{"compound": "MgB2C2", "space_group": "Cmce", "system": "P on C's site, site 8f at 0 0.08 0.77", "method": "r²SCAN with HSE06 band edges", "number of unpaired electrons per defect of charge +1": 0.00, "number of unpaired electrons per defect of charge 0": 1}
{"compound": "thorium nitride iodide", "space_group": "P4/nmm, #129", "system": "temperature: 300 K", "method": "r²SCAN+rVV10", "upper cut-off frequency enclosing 50% of the integrated spectral thermal conductivity κ(ω) [cm⁻¹]": 62, "upper cut-off frequency enclosing 90% of the integrated spectral thermal conductivity κ(ω) [cm⁻¹]": 402}
{"compound": "TaMn2Sr3O9", "space_group": "P-3m1, #164", "method": "r²SCAN+U and HSE06", "vibrational frequency with the highest IR intensity [cm⁻¹]": 581, "infrared intensity I_IR of the strongest IR-active phonon [km/mol]": 5965, "total intensity of the IR-active modes [km/mol]": 23285, "wavenumber of the highest-lying longitudinal polar phonon [cm⁻¹]": 788}
{"compound": "VYF6", "space_group": "Fm-3m, #225", "method": "r²SCAN+U", "number of 4d electrons per yttrium atom in filled states": 0.9, "occupied Y 4d band centre relative to the VBM [eV]": -5.27, "number of 3d electrons per vanadium atom in filled states": 2.9, "occupied V 3d band centre relative to the VBM [eV]": -2.35, "number of 2p electrons per fluorine atom in filled states": 5.6, "occupied F 2p band centre relative to the VBM [eV]": -4.69}
{"compound": "Pd5Ba2Ge4", "space_group": "Cmce, #64", "method": "r²SCAN", "Pd–Ge nearest-neighbor distance [Å]": 2.48, "Ba–Pd nearest-neighbor distance [Å]": 3.27}
{"compound": "amorphous Ca–Ti (70 at.% Ca and 30 at.% Ti)", "method": "r²SCAN", "remark": "a learned potential made the glass; the alloy has partly unmixed; this method failed its lab check", "thermal conductivity at room temperature [W/(m K)]": 6.56, "electronic contribution to the thermal conductivity at room temperature [W/(m K)]": 6.14, "phononic thermal conductivity k_ph at room temperature [W/(m K)]": 0.41}
{"compound": "L11 CuNi", "space_group": "R-3m, #166", "method": "r²SCAN", "avg. Bader charge (Ni) [e]": -0.05, "avg. Bader charge (Cu) [e]": 0.05}
{"compound": "Rb3Ca2PaTe6", "space_group": "C2/m", "method": "r²SCAN+rVV10", "occupied Te 5s band centre relative to the VBM [eV]": -9.46, "number of 5p electrons per tellurium atom in filled states": 4.9, "occupied Te 5p band centre relative to the VBM [eV]": -1.06}
{"compound": "Ba2YFeO5", "space_group": "P21/c", "method": "r²SCAN+U", "hole effective mass along the b axis [mₑ]": 13, "effective mass of holes at 3° to the c-axis [mₑ]": 20, "effective hole mass along a direction tilted 3° from the normal to the b–c plane [mₑ]": 31}
{"compound": "AgErFr2Br6", "space_group": "Fm-3m, #225", "method": "r²SCAN+rVV10", "electron DOS mass m_de [mₑ]": 0.29, "conduction band effective density of states N_c at room temperature [cm^-3]": 3.9e+18, "energy offset of the second conduction band from the first [eV]": 0.57, "m_h* [mₑ]": 0.85, "density-of-states mass m_d* for holes [mₑ]": 7.0, "300 K effective density of valence-band states N_V [cm^-3]": 4.6e+20}
{"compound": "OsPb2O5", "space_group": "Immm, #71", "method": "r²SCAN", "avg. Bader charge (Pb) [e]": 1.48, "avg. Bader charge (Os) [e]": 2.48, "avg. Bader charge (O) [e]": -1.09}
{"compound": "amorphous Ga0.5Zn0.5O1.25", "method": "r²SCAN+rVV10", "remark": "a learned potential made the glass", "mean Z*_Ga [e]": 2.88, "mean Z*_O [e]": -1.99, "mean Z*_Zn [e]": 2.11}
{"compound": "nowackiite (Zn3Cu6As4S12)", "system": "Al atom occupying a Zn lattice site, at the allowed chemical potentials that minimize its formation energy", "method": "r²SCAN with HSE06 band edges", "remark": "further charges may be stable", "defect formation enthalpy with the Fermi energy at midgap [eV]": 0.99}
{"compound": "lithium hexafluororhodate(IV)", "space_group": "P42/mnm, #136", "method": "r²SCAN", "saturation magnetisation μ_0M_s [T]": 0.12}
{"compound": "cerium(IV) molybdate", "space_group": "P-3m1, #164", "method": "r²SCAN with spin–orbit coupling", "hole-band spin splitting [meV]": 0.00, "valence-band spin-splitting coefficient α [eV Å]": 0.00, "CB spin splitting [meV]": 0.00, "k-linear conduction-band spin-splitting coefficient [eV Å]": 0.00}
{"compound": "amorphous Hf0.57La0.23Sr0.11Si0.09O1.775", "method": "r²SCAN+rVV10", "remark": "a learned potential made the glass", "high-frequency dielectric constant ε_∞": 3.98, "ε_s": 19.6}
{"compound": "Sr2TeI2", "space_group": "P-3m1, #164", "method": "MVS", "m_h* (harmonic average over directions) [mₑ]": 0.745, "median optical excitation energy [eV]": 7.101}
{"compound": "In3Pd2", "space_group": "P-3m1, #164", "experiment": "formation enthalpy = -285 kJ/mol (300 K, high-temperature direct drop calorimetry)", "method": "HSE06+D3", "enthalpy of formation [eV atom⁻¹]": -0.65}
{"compound": "GaTaO4", "space_group": "I41md", "system": "Hf substituting for Ta, 1 in 8", "method": "r²SCAN", "unit cell dimension a [Å]": 6.574, "unit-cell edge length c [Å]": 6.071, "average distance from the dopant site to its 6 nearest neighbors [Å]": 2.070, "change in average atomic volume [%]": 0.768}
{"compound": "HgCuAgGeS4", "space_group": "I-4, #82", "system": "N atom occupying a S lattice site, at the allowed chemical potentials that minimize its formation energy", "method": "r²SCAN with HSE06 band edges", "formation energy (charge +2, Fermi level at VBM) [eV]": 3.38, "formation energy (charge -1, Fermi level at VBM) [eV]": 3.66}
{"compound": "Zr2BiKO6", "space_group": "P4mm, #99", "method": "HSE", "remark": "without LO-TO splitting", "highest-frequency Γ mode without LO–TO splitting [cm⁻¹]": 776}
{"compound": "scandium fluoride", "space_group": "Pm-3m, #221", "method": "revTPSS", "G_iso [GPa]": 41.8, "Young's modulus of a randomly oriented polycrystal [GPa]": 109, "ν (polycrystalline)": 0.304, "C11 [GPa]": 245, "C12 [GPa]": 16.3, "C13 [GPa]": 16.3}
{"compound": "KPN2", "space_group": "Fd-3m, #227", "method": "r²SCAN", "remark": "doubtful", "m_h* (harmonic average over directions) [mₑ]": 0.708}
{"compound": "Ga2ZrHf", "space_group": "P21/c, #14", "method": "vdW-DF2", "calculated bandgap [eV]": 0.00}
{"compound": "SnGe2As4", "space_group": "P-42m, #111", "method": "r²SCAN+rVV10", "EFG V_zz (Sn) [×10²¹ V/m²]": -0.66, "(V_xx − V_yy)/V_zz at the Sn site": 0.00, "EFG V_zz (Ge) [×10²¹ V/m²]": -0.43, "(V_xx − V_yy)/V_zz at the Ge site": 0.26, "Ge NQCC (absolute value) [MHz]": 2.06, "highest nuclear quadrupole resonance frequency of germanium [MHz]": 0.341}
{"compound": "ZrHfBa2N4", "space_group": "P4mm, #99", "method": "r²SCAN", "ab-plane effective electron mass [mₑ]": 0.22}
{"compound": "CaMg30CoO32", "space_group": "P4/mmm", "method": "r²SCAN+U", "band gap pressure coefficient [meV/GPa]": -12.2, "calculated band-gap deformation potential dE_g/d ln V [eV]": 2.02, "bulk modulus (K) [GPa]": 165}
{"compound": "Y2CmN3", "space_group": "P-3m1, #164", "method": "r²SCAN", "EFG V_zz (Y) [×10²¹ V/m²]": 0.47, "(V_xx − V_yy)/V_zz at the Y site": 0.00}
{"compound": "crystalline Ru3Al electrode on a-HfSiO4, with 2 interfacial O atoms per nm²", "method": "r²SCAN", "remark": "a learned potential made the glass; this method failed its lab check", "effective work function [eV]": 4.846}
{"compound": "rubidium hexafluorotantalate", "space_group": "Fm-3m, #225", "method": "SevenNet-l3i5 (machine-learned potential)", "compression modulus [GPa]": 11}
{"compound": "Al3GdLa2Te6", "space_group": "P1, #1", "method": "r²SCAN", "m_h* (harmonic average over directions) [mₑ]": 0.129, "G_VRH [GPa]": 33.70, "Young's modulus (Voigt–Reuss–Hill average) [GPa]": 82.85, "highest zone-center phonon frequency of the computed cell [cm⁻¹]": 290.7, "largest atomic spin magnetic moment [Bohr magnetons]": 7.119, "mixing energy relative to LaAlTe2 and GdAlTe2 in the Pm structure [meV per atom]": 3.955}
{"compound": "tenorite (cupric oxide)", "experiment": "ordered moment = 0.68 μB (monoclinic tenorite, AF1 collinear AFM phase, for Cu, neutron diffraction)", "method": "vdW-DF3-opt2", "site-resolved spin magnetic moment of Cu [Bohr magnetons]": 0.00}